Simulation summary

KRuBr$_{6}$ (F-43m, No. 216) | DFT (r2SCAN) | formation enthalpy -0.72 eV per atom
LiFeO$_{2}$ (lithium iron(III) oxide) (Fd-3m, No. 227) | r2SCAN+U | formation enthalpy -1.92 eV per atom [observed: LiFeO2 (cubic, Fm-3m): formation enthalpy = -769 kJ/mol (298 K)]
CsKPt (Pnma, No. 62) | DFT (r2SCAN) | formation enthalpy -0.10 eV per atom
K$_{2}$Na(IO$_{3}$)$_{3}$ (P3c1, No. 158) | DFT (r2SCAN) | formation enthalpy -0.96 eV per atom
Al3InSb4 (P-43m) | DFT-LDA | formation enthalpy -0.14 eV per atom
CsNbWO$_{6}$ (Imma, No. 74) | hybrid DFT (HSE06) | formation enthalpy -2.45 eV per atom
KCrOCl$_{4}$ (I4, No. 79) | r2SCAN+U | formation enthalpy -1.40 eV per atom
Na$_{4}$Co$_{3}$Ti$_{2}$O$_{10}$ (P-1, No. 2) | r2SCAN+U | formation enthalpy -2.10 eV per atom
Na$_{4}$Nb$_{3}$SbO$_{12}$ (R-3, No. 148) | DFT (r2SCAN) | formation enthalpy -2.49 eV per atom
Sn(SCN)2 (P-1) | r2SCAN+rVV10 | formation enthalpy 0.12 eV per atom
Ni$_{2}$P (dinickel phosphide) (Pnma, No. 62) | DFT (PBEsol) | formation enthalpy -0.54 eV per atom [observed: Ni2P (P-62m): formation enthalpy = -44 kcal/mol (298 K)]
Ca$_{3}$Ru$_{4}$Ge$_{4}$ (I-43m, No. 217) | DFT (r2SCAN) | formation enthalpy -0.56 eV per atom
Na3MoCl6 (P-31c) | r2SCAN+U | formation enthalpy -1.78 eV per atom
Ti$_{2}$Ga$_{3}$ (P4/m, No. 83) | DFT (r2SCAN) | formation enthalpy -0.51 eV per atom
Ag$_{2}$SeO$_{4}$ (silver selenate) (Fddd, No. 70) | DFT (r2SCAN) | formation enthalpy -0.54 eV per atom [observed: formation enthalpy = -94.7 kcal/mol (298 K)]
ordered Ga$_{0.5}$In$_{0.5}$N (R-3m, No. 166) | PET-OMat-S (machine-learned potential) | formation enthalpy 0.16 eV per atom
LuCr2Si2 (I4/mmm) | DFT (r2SCAN) | formation enthalpy -0.52 eV per atom
NaSe (sodium diselenide) (P6$_{3}$/mmc, No. 194) | DFT (r2SCAN) | formation enthalpy -1.00 eV per atom [observed: formation enthalpy = -193.9 kJ/mol (reaction calorimetry in liquid ammonia)]
KTl$_{2}$ (P6$_{3}$/mmc, No. 194) | DFT (r2SCAN) | formation enthalpy -0.16 eV per atom
Pb2TeSe (P4/nmm) | revPBE (remark: doubtful: it includes the strain energy of another functional's geometry) | formation enthalpy -0.47 eV per atom
LiScBiNbO$_{6}$ (Pm, No. 6) | DFT (PBE) (remark: doubtful: it includes the strain energy of another functional's geometry) | formation enthalpy -2.39 eV per atom
NaYFe$_{2}$O$_{6}$ (Pmn2$_{1}$, No. 31) | r2SCAN+U | formation enthalpy -2.10 eV per atom
Cs2PdCl2F4 (I4/mmm) | DFT (r2SCAN) | formation enthalpy -2.04 eV per atom
PtSi$_{2}$O$_{6}$ (P4$_{2}$/mnm, No. 136) | r2SCAN+rVV10 | formation enthalpy -2.15 eV per atom